Simulation summary

| Crystal | Space group | System | Method | Calculated bandgap [eV] | measured |
|---|---|---|---|---|---|
| Br6Cs2Ge | Fm-3m | (111) surface, film thickness 12.3 Å | HSE | 2.36 | - |
| BaSrTe4Ti | P21/m | - | HSE | 1.86 | - |
| BaNiO6SrV | F-43m | - | r²SCAN | 0.00 | - |
| BiHfSb | P4/nmm | - | HSE | 0.00 | - |
| cadmium tetraphosphide (CdP4) | P21/c | with r2SCAN cell and atomic positions | G₀W₀@HSE06 | 1.18 | band gap = 0.91 eV |
| Sr6SnO8 | Fm-3m | - | HSE | 3.97 | - |
| S2Se2TiZr | P2/m | (100)-plane biaxial strain: +0.75% | r2SCAN+D3(BJ) | 0.35 | - |
| Ni2GeO4 | Fd-3m | -2% biaxial strain in the (001) plane | PBEsol0 | 4.56 | - |
| Y3ScO6 | Ia-3 | - | HSE | 5.37 | - |
| Ce2AmBi3 | P-3m1 | - | HSE | 0.00 | - |
| AuCo2Zr2 | P4/mbm | (101) surface, film thickness 10.3 Å | HSE | 0.00 | - |
| Ba2Ga2Mg | C2/m | - | r²SCAN | 0.00 | - |
| Bi2Mg2Sr | C2/m | - | HSE | 0.48 | - |
| Al7CuSr2 | P-4m2 | - | r²SCAN | 0.00 | - |
| Bi2FeO6 | P321 | - | HSE | 0.00 | - |
| As4ScYZr2 | P2/m | - | r²SCAN | 0.00 | - |
| PbS2Sn | P21/m | - | HSE | 1.21 | PbS2Sn (Pnma): optical gap = 1.05 eV |
| Y4Hf3Zr3O18 | Cm | - | r2SCAN+rVV10 | 3.40 | - |
| CuMg2Ru | P4/mmm | +3% (110) biaxial strain, out-of-plane dimension fixed | HISS | 0.00 | - |
| AlCr5S8 | F-43m | - | HSE | 1.13 | - |
| AsB3Se2 | R3m | - | r2SCAN+rVV10 | 1.23 | - |
| O8Pb6Si | P63mc | - | HSE | 3.34 | - |
| Ga2TeSe | - | sheet | r²SCAN | 1.71 | - |
| Cu2LaLuO6 | R32 | at 4 GPa | HSE | 0.00 | - |
| FePdScZr | I4/mmm | - | HSEsol | 0.00 | - |
| Li7Ni2 | P-31m | keeping the Li7Au2 lattice | HSE | 0.00 | - |
| dilead trioxide (Pb2O3) | Pmn21 | - | r²SCAN | 0.43 | - |
| CaCo5P3 | Cmcm | - | r²SCAN | 0.00 | - |
| Pb4CdS5 | I4/m | - | TM | 0.96 | - |
| HfO6Si2 | C2 | - | PBE0 | 7.68 | - |
| AsGeLa4Se2 | P2/m | - | MS-PBEl | 0.00 | - |
| FeMnO12V4 | C2 | - | HSE | 1.82 | - |